Calculated properties

## In3Cu2La (space group P6/mmm, No. 191)
MACE-MPA-0 (machine-learned potential) results
atomic volume: 22.0 Å^3/atom

## WNb2Hf2C5 (space group R3m, No. 160), +1.6% (0001) biaxial strain
r²SCAN results
atomic volume: 11.8 Å^3/atom

## TiPb9O11 (space group P4, No. 75)
r2SCAN+rVV10 results
atomic volume: 18.1 Å^3/atom

## FrSb (space group P212121)
r2SCAN+rVV10 results
atomic volume: 48.4 Å^3/atom

## AgGa0.367Al0.633O2 (space group R-3m, No. 166), random-alloy phase
r²SCAN results
atomic volume: 11.4 Å^3/atom

## rock-salt YAs (space group Fm-3m, No. 225), NM calculation
r²SCAN results
atomic volume: 24.7 Å^3/atom
measured: YAs (Fm-3m): volume = 24.21 Å³/atom (diffraction)

## Al4Ni2Pt (space group R-3m, No. 166)
SevenNet-l3i5 (machine-learned potential) results
atomic volume: 15.2 Å^3/atom

## LaRbSe4 (space group P4/nbm, No. 125)
r2SCAN+rVV10 results
atomic volume: 29.8 Å^3/atom

## L12 Fe3Ge
r²SCAN results
atomic volume: 12.3 Å^3/atom
measured: Fe3Ge (P63/mmc): volume = 12.21 Å³/atom (diffraction)

## OsAl7Y24O48 (space group Cm, No. 8)
PBE0 results
atomic volume: 13.1 Å^3/atom

## TcKF5 (space group C2/c, No. 15)
r²SCAN results
atomic volume: 18.5 Å^3/atom

## CaHfRu6B4 (space group Pmmm)
r²SCAN results
atomic volume: 12.8 Å^3/atom

## AuAl (space group P4/nmm)
GGA-PBEsol results
atomic volume: 16.5 Å^3/atom

## Zn3SeTe2 (space group Pmm2, No. 25)
GGA-PBEsol results
atomic volume: 26.0 Å^3/atom

## Li2MnSnS4 (space group Pc)
MACE-MPA-0 (machine-learned potential) results
atomic volume: 22.5 Å^3/atom

## CdMgS2 (space group Cm, No. 8)
r²SCAN results
atomic volume: 24.0 Å^3/atom

## CdHgI2 (space group R3m, No. 160)
r2SCAN+rVV10 results
atomic volume: 36.4 Å^3/atom

## BiAsTe3 (space group P2_1/m, No. 11)
r2SCAN+rVV10 results
atomic volume: 32.8 Å^3/atom

## BiSiTe3 (space group R-3, No. 148), NM calculation
r2SCAN+D4 results
atomic volume: 34.0 Å^3/atom

## GaNi2Y2 (space group Immm, No. 71)
r²SCAN results
atomic volume: 18.4 Å^3/atom

## Li7NaO4 (space group Imm2, No. 44)
MACE-MPA-0+D3(BJ) (machine-learned potential) results
atomic volume: 10.0 Å^3/atom

## Zn2PdCu3Ca (space group Fmm2, No. 42), -1.6% (001) biaxial strain
r²SCAN results
atomic volume: 14.9 Å^3/atom

## YLiO2 (space group Pnma, No. 62)
r²SCAN results
atomic volume: 12.4 Å^3/atom
measured: YLiO2 (P21/c): volume = 12.87 Å³/atom (diffraction)

## Ga4Al3SbAs6 (space group R3m)
MACE-MPA-0 (machine-learned potential) results
atomic volume: 24.4 Å^3/atom